{"formula": "K2Cd2(SO4)3", "sg": "P212121", "xc": "r2SCAN meta-GGA", "volume [Å³ per atom]": 14, "observed": "volume 14.04 Å³/atom (diffraction)"}
{"formula": "TlCa2PuCl8", "sg": "P2/m", "xc": "r²SCAN+U", "magnetisation [T]": 0.16}